DFT results

Q: What does PET-MAD-S 1.6 (machine-learned potential) give for InGaAl₃Sb₅ in Imm2, orthorhombic (remark: without LO-TO splitting)?
A: The ω_max(Γ) is 327 cm⁻¹.

Q: What does r²SCAN give for Nb₂B₃ in Cmcm, orthorhombic (remark: without LO-TO splitting)?
A: The ω_max(Γ) is 784 cm⁻¹.

As measured, Nb2O5 (H, P2/m) has a highest zone-centre phonon of 995 cm⁻¹ (298 K).
Task: estimate the r²SCAN result for Nb₂O₅ in P2₁2₁2₁, orthorhombic (remark: without LO-TO splitting).
Answer: ω_max(Γ) 932 cm⁻¹

Task: estimate the r²SCAN result for BeHg2Se2Te in P3m1 (remark: without LO-TO splitting).
Answer: ω_max(Γ) 510 cm⁻¹

Task: estimate the PBEsol result for Mg₆NPSb₂ in Fm3̄m, cubic (remark: without LO-TO splitting).
Answer: ω_max(Γ) 510 cm⁻¹

Task: estimate the HSE06+D3 result for OF2 in I41/amd (at 0.5 GPa) (remark: without LO-TO splitting).
Answer: ω_max(Γ) 1062 cm⁻¹

Task: estimate the r²SCAN result for BaIn₄F₁₂ in Im3̄m, cubic (remark: has imaginary modes; without LO-TO splitting).
Answer: ω_max(Γ) 414 cm⁻¹

Experimentally, SiC (3C (zinc blende), F-43m) has a highest zone-centre phonon of 797.5 cm⁻¹ (292 K, FTIR reflectance).
Task: estimate the r²SCAN result for 2H-SiC in P6₃mc, hexagonal (remark: without LO-TO splitting).
Answer: ω_max(Γ) 847 cm⁻¹

Task: estimate the HSE06 result for Ca2WTiO6 in C2/m (remark: without LO-TO splitting).
Answer: ω_max(Γ) 771 cm⁻¹

Measurements on unstrained Mg2SiO4 (spinel, Fd-3m) find a highest zone-centre phonon of 837 cm⁻¹ (powder, micro-Raman).
Task: estimate the PBEsol result for spinel Mg₂SiO₄ (+3% biaxial strain in the (110) plane, other dimensions held) (remark: without LO-TO splitting).
Answer: ω_max(Γ) 762 cm⁻¹

Task: estimate the r2SCAN+rVV10 result for Ti2SSe3 in P-3m1 (remark: without LO-TO splitting).
Answer: ω_max(Γ) 362 cm⁻¹

Experimentally, MgSiO3 (R-3) has a highest zone-centre phonon of 802 cm⁻¹ (powder, 293 K, Raman spectroscopy).
Task: estimate the HSE06 result for high-pressure clinoenstatite (MgSiO3) in C2/c (remark: without LO-TO splitting).
Answer: ω_max(Γ) 1076 cm⁻¹

Task: estimate the PBEsol result for TiTa₂Ru₄Al in P4/mmm, tetragonal (remark: without LO-TO splitting).
Answer: ω_max(Γ) 354 cm⁻¹

Q: What does PBEsol give for Nb₂IrPt₅ in I4/mmm, tetragonal (-3% uniaxial strain along [100]) (remark: without LO-TO splitting)?
A: The ω_max(Γ) is 197 cm⁻¹.

Q: What does r2SCANh give for Zn4Te3S in Pmc21 (remark: without LO-TO splitting)?
A: The ω_max(Γ) is 288 cm⁻¹.

Task: estimate the HSE06 result for RbTlCuAuI₄ in C2, monoclinic (+1% uniaxial strain along [100], other dimensions held) (remark: without LO-TO splitting).
Answer: ω_max(Γ) 243 cm⁻¹

Q: What does WC give for CaLiPb in I4/mmm, tetragonal (remark: without LO-TO splitting)?
A: The ω_max(Γ) is 364 cm⁻¹.

Q: What does r²SCAN give for La₃NiAlS₇ in P6₃, hexagonal (remark: without LO-TO splitting)?
A: The ω_max(Γ) is 478 cm⁻¹.

As measured, Bi2Te3 (tetradymite, R-3m) has a highest zone-centre phonon of 134 cm⁻¹ (Raman spectroscopy).
Task: estimate the r2SCAN+rVV10 result for Bi₂Te₃ in Fmm2, orthorhombic (remark: has imaginary modes; without LO-TO splitting).
Answer: ω_max(Γ) 147 cm⁻¹

Experimentally, InNbO4 (P2/c) has a highest zone-centre phonon of 817 cm⁻¹ (powder, Raman spectroscopy).
Task: estimate the HSE06 result for InNbO₄ in F4̄3m, cubic (remark: without LO-TO splitting).
Answer: ω_max(Γ) 1009 cm⁻¹

Q: What does r²SCAN give for VPd₂ in Immm, orthorhombic (-1.6% uniaxial strain along [001]) (remark: without LO-TO splitting)?
A: The ω_max(Γ) is 228 cm⁻¹.

Q: What does PET-OMat-S (machine-learned potential) give for Y₂Cu₂Se in P6̄m2, hexagonal (remark: without LO-TO splitting)?
A: The ω_max(Γ) is 256 cm⁻¹.

Task: estimate the r2SCAN+U+rVV10 result for Rb₃V₂Br₉ in P6₃/mmc, hexagonal (remark: without LO-TO splitting).
Answer: ω_max(Γ) 288 cm⁻¹

Q: What does rev-vdW-DF2 give for GaPSiSe in P3m1, trigonal (remark: without LO-TO splitting)?
A: The ω_max(Γ) is 465 cm⁻¹.

Task: estimate the r²SCAN result for In₂Ga₂PAs₃ in P3m1, trigonal (+2.4% uniaxial strain along [0001]) (remark: without LO-TO splitting).
Answer: ω_max(Γ) 318 cm⁻¹

Q: What does PBEsol give for Sc₃AlN₄ in I4/mmm, tetragonal (at 2.5 GPa) (remark: without LO-TO splitting)?
A: The ω_max(Γ) is 605 cm⁻¹.

Q: What does HSE06+D3(BJ) give for H₂GaBr₅ in P1, triclinic (remark: without LO-TO splitting)?
A: The ω_max(Γ) is 2449 cm⁻¹.

Q: What does PBEsol+D3 give for LiIn₂AsTe₂ in I4̄m2, tetragonal (remark: without LO-TO splitting)?
A: The ω_max(Γ) is 374 cm⁻¹.

Q: What does PET-OMat-S (machine-learned potential) give for LaCo2Al2B in P4/mmm (remark: without LO-TO splitting)?
A: The ω_max(Γ) is 526 cm⁻¹.

Q: What does PET-OMat-S (machine-learned potential) give for Al₇N₂P₂Sb₃ in R3m, rhombohedral (remark: without LO-TO splitting)?
A: The ω_max(Γ) is 677 cm⁻¹.

Q: What does r²SCAN give for Ba₂HfS₄ in I4/mmm, tetragonal (-2.25% biaxial strain in the (001) plane) (remark: without LO-TO splitting)?
A: The ω_max(Γ) is 408 cm⁻¹.

Q: What does PBEsol give for Nb₂WTiC₄ in P3m1, trigonal (remark: without LO-TO splitting)?
A: The ω_max(Γ) is 711 cm⁻¹.